Simulation summary

Ca<sub>2</sub>HfZrN<sub>4</sub> (P2/m), electrons in the conduction band by r2SCAN with spin–orbit coupling (remark: The undoped crystal's own electrons and holes change the coefficient by 10 μV/K or more up to 10¹⁸ per cm³ at 900 K, and the second set's often at heavier doping and lower temperature too. Those values hang on the gap, and on giving electrons and holes the same relaxation time. r2SCAN usually makes a gap too narrow. HSE06 gives these bands a gap of 1.37 eV) => Seebeck coefficient at 600 K (doping 1e+18 per cm³) -563 μV/K, Seebeck coefficient at 600 K (doping 1e+19 per cm³) -366 μV/K, Seebeck coefficient at 600 K (doping 1e+20 per cm³) -181 μV/K, Seebeck coefficient at 600 K (doping 1e+21 per cm³) -55 μV/K
Tc<sub>2</sub>Ru<sub>3</sub>C (P-6m2) by DFT (r2SCAN) => volume 12.4 Å³/atom
AgZnAsO<sub>4</sub> (I-4) by DFT (r2SCAN) => electron Frohlich coupling 1.86, electron polaron binding 80 meV, electron polaron mass 0.50 m_e, hole Frohlich coupling 5.75, mean longitudinal polar phonon 42 meV
Ca<sub>2</sub>Sc<sub>4</sub>As<sub>3</sub>O<sub>2</sub> (I4/mmm) by DFT (r2SCAN) => electrons per atom (filled shells, O 2p) 5.0, band centre from the Fermi level (filled shells, O 2p) -6.39 eV
monoclinic Rb<sub>2</sub>Cr<sub>2</sub>O<sub>7</sub> (P2<sub>1</sub>/c) by DFT (r2SCAN) => volume 18.2 Å³/atom [lab value: volume = 18.22 Å³/atom (diffraction)]
RaPo(110) slab (Fm-3m), t<sub>film</sub> = 12.9 Å by DFT-PBEsol => surface ionization energy 3.71 eV
glassy Ge<sub>36</sub>P<sub>7</sub>Se<sub>51</sub>S<sub>6</sub> by r2SCAN+rVV10 (remark: a learned potential made the glass) => electronic dielectric constant 7.75, static dielectric constant 12.0
Ba<sub>4</sub>Ga<sub>4</sub>Al<sub>3</sub>Si (I-42m) by MACE-MPA-0 (machine-learned potential) => shear modulus (Hill average) 17.30 GPa, Young's modulus (Hill average) 42.94 GPa, highest zone-centre vibration of the computed cell 225.9 cm⁻¹, energy of mixing from BaGaAl and BaGaSi in the P4/nmm structure 10.92 meV/atom, Poisson's ratio (Hill average) 0.241, longitudinal speed of sound in a polycrystal 3.319 km/s
WMo<sub>3</sub>Se<sub>4</sub>S<sub>4</sub> (P-6m2) by r2SCAN shifted to the HSE06 gap with spin–orbit coupling => refractive index at long wavelengths 3.55, electronic permittivity 12.6, refractive index at 589 nm 4.42, birefringence at long wavelengths 0.777, birefringence at 589 nm 1.488, onset of direct absorption at 1 per μm 1.72 eV
Mg<sub>2</sub>HfO<sub>4</sub> (C2/m) by DFT (r2SCAN) => calculated band gap 4.49 eV
CsBaUCl<sub>6</sub> (P-31c) by r2SCAN+U => field gradient Vzz (Cs) 1.18 ×10²¹ V/m², field gradient's asymmetry (Cs) 0.00, quadrupole coupling size (Cs) 0.098 MHz, highest NQR line (Cs) 0.021 MHz, field gradient Vzz (Ba) 5.22 ×10²¹ V/m², field gradient's asymmetry (Ba) 0.00
HfZrTa<sub>2</sub>Te<sub>8</sub> (P-3m1), neutral Ta-site vacancy (V<sub>Ta</sub>), relative to the pure elements, supercell of 36 atoms by r2SCAN+rVV10 => formation energy 1.87 eV
ScPaTe<sub>4</sub> (P2/m) by r2SCAN+rVV10 => nearest neighbours (Sc–Te) 2.94 Å, nearest neighbours (Pa–Te) 2.96 Å
Zr<sub>2</sub>Pt<sub>2</sub>GaBi(001) slab (I-42d), terminated by half a plane of Pt over Zr<sub>2</sub>GaBi by DFT (r2SCAN) => tensile surface stress averaged over directions 1.6 N/m
α-MnSO<sub>4</sub> by r2SCAN+U and HSE06 => strongest infrared line 1010 cm-1, strongest infrared line's intensity 1199 km/mol, total infrared intensity 4019 km/mol, highest polar longitudinal frequency 1257 cm-1
Zr<sub>2</sub>Ti<sub>3</sub>Si<sub>4</sub> (P2<sub>1</sub>/c) by DFT (r2SCAN) => product of λ and the phonons' mean square energy in r2SCAN, with any correction for spin-orbit coupling 260 meV², logarithmic mean energy of the phonons that couple 27.3 meV
(H<sub>3</sub>O)<sub>2</sub>KAlF<sub>6</sub> (Pa-3) by DFT (r2SCAN) => quadrupole coupling size (Al) 0.449 MHz, highest NQR line (Al) 0.135 MHz, field gradient Vzz (O) -12.9 ×10²¹ V/m², field gradient's asymmetry (O) 0.00, quadrupole coupling size (O) 8.00 MHz, highest NQR line (O) 2.40 MHz
MnGa<sub>2</sub>Br<sub>8</sub> (C2/m) by r2SCAN+U+rVV10 => gap slope with pressure -197 meV/GPa, calculated gap slope with log volume 1.98 eV, calculated least direct gap slope with log volume 1.98 eV, log moment slope with log volume 0.01, hydrostatic bulk modulus 10.1 GPa
VSb<sub>3</sub>(PO<sub>4</sub>)<sub>6</sub> (P1) by r2SCAN+U => bulk over shear modulus 1.37, longitudinal sound speed 6.03 km/s, transverse sound speed 3.66 km/s, mean sound speed 4.05 km/s, Debye temperature 511 K, minimum lattice thermal conductivity 1.3 W/(m K)
YbCuSb (P6<sub>3</sub>/mmc) by DFT (r2SCAN) => quadrupole coupling size (Sb) 96.1 MHz, highest NQR line (Sb) 28.8 MHz
FrIrTeO<sub>6</sub> (Imma) by DFT (r2SCAN) => magnetic moment 0.00 μB/atom
KZn₄(BO₃)₃ (#13) by PBE0 => volume 13.0 Å³/atom [lab value: volume = 12.70 Å³/atom (diffraction)]
Y<sub>3</sub>Ni<sub>2</sub>Al<sub>3</sub>O<sub>12</sub> (Ia-3d) by DFT (r2SCAN) => density 4.89 g/cm³, cohesive energy 6.23 eV/atom
LiTlHg<sub>2</sub>Br<sub>6</sub> (C2/c) by r2SCAN+rVV10 => field gradient Vzz (Li) -0.061 ×10²¹ V/m², field gradient's asymmetry (Li) 0.35, quadrupole coupling size (Li) 0.059 MHz, highest NQR line (Li) 0.030 MHz, field gradient Vzz (Tl) -10.6 ×10²¹ V/m², field gradient's asymmetry (Tl) 0.32
LiNpBe<sub>2</sub>H<sub>8</sub> (P-3m1) by DFT (r2SCAN) => volume 9.6 Å³/atom
KGdW2O8 (C2/c) by r2SCAN+U, with HSE06's ε∞ => highest vibration at Γ, with the longitudinal shift 944 cm⁻¹
Fm-3m Co<sub>2</sub>MnGa(111) grown on P-3m1 SnSe<sub>2</sub>(0001) by r2SCAN+rVV10 => shortest distance across 2.34 Å, interface dipole -1.37 eV
NiPtSi<sub>2</sub> (P4mm) by DFT (r2SCAN) => plasma frequency 4.74 eV, rms Fermi velocity 6.74 ×10⁵ m/s, resistivity times mean free path 17.7 ×10⁻¹⁶ Ω m², lowest plasma frequency 4.51 eV, highest plasma frequency 5.16 eV, resistivity times mean free path along best axis 14.1 ×10⁻¹⁶ Ω m²
SrCuBiAs (P4/nmm) by r2SCAN+rVV10 => reflectance (450 nm) 24 %, reflectance (550 nm) 48 %, reflectance (633 nm) 64 %, reflectance (650 nm) 65 %
Ba<sub>3</sub>Sn<sub>2</sub>As<sub>4</sub> (P2<sub>1</sub>/c) by r2SCAN+rVV10 => formation energy -1.02 eV/atom
YWB4 (Pbam) by HSE06 with spin–orbit coupling => undoped Seebeck coefficient (a, 300 K) -394 μV/K, undoped Seebeck coefficient (a, 600 K) -287 μV/K, undoped Seebeck coefficient (a, 900 K) -235 μV/K, undoped Seebeck coefficient (b, 300 K) -657 μV/K, undoped Seebeck coefficient (b, 600 K) -431 μV/K, undoped Seebeck coefficient (b, 900 K) -332 μV/K
AgOCN (P2<sub>1</sub>/m), p-type carriers by HSE06 with spin–orbit coupling => Seebeck coefficient at 300 K (doping 1e+18 per cm³) 641 μV/K, Seebeck coefficient at 300 K (doping 1e+19 per cm³) 443 μV/K, Seebeck coefficient at 300 K (doping 1e+20 per cm³) 249 μV/K, Seebeck coefficient at 300 K (doping 1e+21 per cm³) 85 μV/K